DFT results

With r²SCAN with spin–orbit coupling, we obtain for positive charge carriers (holes) in SrZnSbF in P4/nmm (remark: The undoped crystal's own electrons and holes change the coefficient by 10 μV/K or more up to 10¹⁹ per cm³ at 300 K, up to 10²⁰ at 600 K and up to 10²⁰ at 900 K, and the second set's often at heavier doping and lower temperature too. Those values, of which some even have their sign reversed, hang on the gap, and on giving electrons and holes the same relaxation time. r2SCAN usually makes a gap too narrow. HSE06 gives these bands a gap of 0.35 eV) a Seebeck coefficient at 900 K (doping 1e+18 per cm³) of -16 μV/K, a Seebeck coefficient at 900 K (doping 1e+19 per cm³) of -5 μV/K, a Seebeck coefficient at 900 K (doping 1e+20 per cm³) of 91 μV/K and a Seebeck coefficient at 900 K (doping 1e+21 per cm³) of 106 μV/K.
With WC, we obtain for the Mg₃Y₄Bi(112̄0) surface in R3̄m (10.6 Å film) a density of states within about 0.2 eV of the Fermi level of 1.070 states/eV per atom.
Calculations on monoclinic BiVO₄(111̄) with an orthorhombic BaCO₃(001) overlayer with r²SCAN+rVV10 with HSE06 band edges yield a valence offset (film less substrate) of -0.46 eV and a conduction offset (film less substrate) of 2.67 eV.
With DFT (r2SCAN), we obtain for La(CN₂)Cl in P2₁/m (at 600 K) a lattice thermal conductivity (a) of 2.3 W/(m K), a lattice thermal conductivity (b) of 2.1 W/(m K) and a lattice thermal conductivity (c) of 1.4 W/(m K).
Experiment gives NbTe4 (P4/mcc) a volume of 28.88 Å³/atom (diffraction). With r²SCAN+rVV10, we obtain for NbTe₄ (niobium tetratelluride) in P4/ncc a volume of 30 Å³/atom.
With hybrid DFT (HSE06), we obtain for the TaNb₂As(100) surface in I4̄ (10.3 Å film) a work function of 3.8 eV.
Calculations on BaCaAg2Te2F2 in P4mm with DFT (r2SCAN) yield a lowest optical phonon at the zone centre (negative if imaginary) of 48.23 cm⁻¹, a mean electronic relative permittivity of 5.916 and a long-wavelength refractive index (mean over directions) of 2.432.
Calculations on AgTeF₆ in Fm3̄m with DFT (r2SCAN) yield a states at Fermi level with spin-orbit coupling of 0.18 per eV per atom.
Calculations on HgCd₂SeS₂ in Cmc2₁ with r²SCAN with spin–orbit coupling (remark: The undoped crystal's own electrons and holes change the coefficient by 10 μV/K or more up to 10¹⁸ per cm³ at 900 K, and the second set's often at heavier doping and lower temperature too. Those values hang on the gap, and on giving electrons and holes the same relaxation time. r2SCAN usually makes a gap too narrow. HSE06 gives these bands a gap of 1.34 eV) yield a undoped Seebeck coefficient (600 K) of -571 μV/K and a undoped Seebeck coefficient (900 K) of -373 μV/K.
With r²SCAN with HSE06 band edges, we obtain for hydrogen at an interstitial site in pyrite-type tin(IV) oxide (in the growth that favours it most) a formation energy with Fermi level in mid gap of -1.07 eV.
Calculations on Gd₃WB₇ in Cmcm with DFT (r2SCAN) yield a log moment slope with log volume of 0.03 and a hydrostatic bulk modulus of 168 GPa.
Calculations on CsSiB₃O₇ in Pna2₁ with DFT (r2SCAN) (remark: signs depend on the cell's orientation) yield an electrons' part of the Pockels coefficient (r33) of -0.52 pm/V, an electrons' part of the Pockels coefficient (r23) of 0.41 pm/V, an electrons' part of the Pockels coefficient (r42) of 0.40 pm/V, an electrons' part of the Pockels coefficient (r51) of 0.15 pm/V and an electrons' part of the Pockels coefficient (r13) of 0.16 pm/V.
Calculations on FeU₂S₅ in C2/c (at 300 K) with DFT (r2SCAN) yield a frequency below which heat is carried (50%) of 38 cm-1 and a frequency below which heat is carried (90%) of 93 cm-1.
With DFT (r2SCAN), we obtain for TiNi15Ge4 in P4/mmm a formation energy of -0.3 eV/atom.
With r²SCAN+rVV10 and r²SCAN, we obtain for Cs₄SnO₄ in P2₁/c an electron Frohlich coupling of 2.92, an electron polaron binding of 92 meV, an electron polaron mass of 0.69 m_e and a mean longitudinal polar phonon of 30 meV.
Calculations on Sr₂AlGe₂ in C2/m with DFT (r2SCAN) yield a permittivity at 633 nm (ε1) of 9.6 and a permittivity at 633 nm (ε2) of 12.
Calculations on Ba3Sr3As4P2 in P-62m with r²SCAN+rVV10 yield a bulk over shear modulus of 1.95, a longitudinal sound speed of 4.00 km/s, a transverse sound speed of 2.21 km/s, a mean sound speed of 2.46 km/s, a Debye temperature of 230 K and a minimum lattice thermal conductivity of 0.46 W/(m K).
Calculations on Rb₃AcU₂Se₆ in C2/m with r²SCAN+rVV10 yield a mean Bader basin volume (Rb) of 29.1 Å³, a mean Bader basin volume (Ac) of 26.1 Å³, a mean Bader basin volume (U) of 23.4 Å³ and a mean Bader basin volume (Se) of 40.5 Å³.
Calculations on the (110) surface of Sc2Rh5ZnB2 in P4/mbm (ending in ScRh2 over B) with DFT (r2SCAN) yield a work function of 4.3 eV.
Calculations on the neutral lanthanum self-interstitial in LaMn₄Al₈ in I4/mmm (26-atom cell, from the pure elements) with DFT (PBEsol) (remark: not the ground state) yield a formation energy of 5.7 eV.
Calculations on Rh₄Ni₂In₂BC in I4/mmm with SCAN yield a density of states within about 0.2 eV of the Fermi level of 0.436 states/eV per atom.
Calculations on WFeB₂ in Amm2 with DFT (r2SCAN) yield a reflectance (450 nm) of 48 %, a reflectance (550 nm) of 54 %, a reflectance (633 nm) of 57 % and a reflectance (650 nm) of 57 %.
Calculations on RbPd(SO₄)₂ in C2/m with DFT (r2SCAN) yield an electron density of states mass of 4.5 m_e, an effective density of conduction states at 300 K of 2.4e+20 per cm³, a distance to the next conduction band of its spin of 0.47 eV, a hole mass of 8.8 m_e, a hole density of states mass of 8.5 m_e and an effective density of valence states at 300 K of 6.2e+20 per cm³.
Calculations on CaLaIr₄ in F4̄3m with DFT (r2SCAN) yield a bulk modulus of 184 GPa.